DFT results

LiSnCl3 (space group R3c) / r2SCAN+rVV10 / energy of formation -1.56 eV per atom
Y4Ni4Si7 (space group Cmcm), temperature: 1600 / PET-MAD, by classical dynamics at 300 K / linear thermal expansion at 300 K in dynamics under a universal potential 11.5 10⁻⁶/K
Tl2Sb (space group Pnma) / r2SCAN meta-GGA / volume 32.0 Å³ per atom
alpha-Ti (space group P63/mmc) / spline MEAM (force field) / lowest optical phonon at the zone centre (negative if imaginary) 138.6 cm⁻¹
Sc2InGaO6 (space group R3) / SevenNet-0 (machine-learned potential) / volume 11.8 Å³ per atom
ZrSiO4 (space group I41/amd), (100) surface / r2SCAN+rVV10 / surface semilocal ionisation energy 8.18 eV / surface semilocal electron affinity 2.91 eV
ThWOs$_{2}$ (space group R$\bar{3}$m) / r2SCAN meta-GGA / bulk modulus 225 GPa
YAgSi (space group P$\bar{6}$2m) / r2SCAN meta-GGA / density 6.23 g/cm³ / energy above competing phases -41 meV/atom / cohesive energy 4.53 eV/atom / states at Fermi level 0.13 per eV per atom
ErAl$_{3}$C$_{3}$ (space group Pnma) / r2SCAN meta-GGA / shear modulus 148.6 GPa / Young's modulus 346 GPa
rutile RuO$_{2}$, +0.5% strain applied along the [001] axis / DFT-LDA / volume 10.1 Å³ per atom [experiment: unstrained RuO2 (P42/mnm): volume = 10.45 Å³/atom (diffraction)]
VIr$_{3}$ (space group P6$_{3}$/mmc) / DFT (PBE) / volume 14.1 Å³ per atom [experiment: VIr3 (Pm-3m): volume = 13.83 Å³/atom (diffraction)]
LaLiGe (space group P63mc) / DFT (PBEsol) / elastic constant C44 44.69 GPa / Poisson's ratio (Hill average) 0.219 / longitudinal speed of sound in a polycrystal 4.478 km/s / transverse speed of sound in a polycrystal 2.687 km/s / elastic Debye temperature 312.6 K
NaBaAlF$_{6}$ (space group F$\bar{4}$3m) / r2SCAN meta-GGA / density 3.84 g/cm³ / energy above competing phases 34 meV/atom / cohesive energy 5.14 eV/atom
Cd$_{2}$TeSe (space group P$\bar{4}$m2), biaxially strained by -1.2% in the (110) plane / HSE06@PBE / theoretical band gap 1.13 eV
Hg$_{3}$BClF$_{3}$ (space group Cm) / r2SCAN+rVV10 / volume 20.1 Å³ per atom
MnReO$_{4}$ (space group P$\bar{1}$) / r2SCAN meta-GGA / energy of formation -1.84 eV per atom
K2P2S6 (space group Immm) / r2SCAN+rVV10 with independent particles and HSE06's gap, at long wavelengths / long-wave birefringence by independent particles 0.208 / long-wave refractive index by independent particles 2.11
SrSi$_{2}$ (space group R$\bar{3}$m) / DFT (PBEsol) / volume 24.3 Å³ per atom [experiment: SrSi2 (P4132): volume = 23.26 Å³/atom (diffraction)]
ZrRuGe (space group P4/nmm) / r2SCAN meta-GGA / volume 17.7 Å³ per atom
rock-salt SnSe (space group Fm-3m) / optB86b-vdW / net moment 0.00 μB per atom
CuFe2S3Br (space group Cm) / r2SCAN meta-GGA / energy of formation -0.49 eV per atom
Cs2SnO3 (space group Cmcm) / r2SCAN meta-GGA (remark: without LO-TO splitting) / top optical phonon 655 cm⁻¹
B2 LuAu, biaxially strained by +3% in the (001) plane / r2SCAN meta-GGA / resistivity times mean free path, ρλ (in the basal plane) 10.63 10⁻¹⁶ Ω m² / resistivity times mean free path, ρλ (along c) 11.92 10⁻¹⁶ Ω m² / mean in-plane stress, positive in tension 3.879 GPa
Na$_{3}$AlP$_{2}$ (space group Ibam) / HSE06 hybrid DFT / theoretical least direct gap 2.34 eV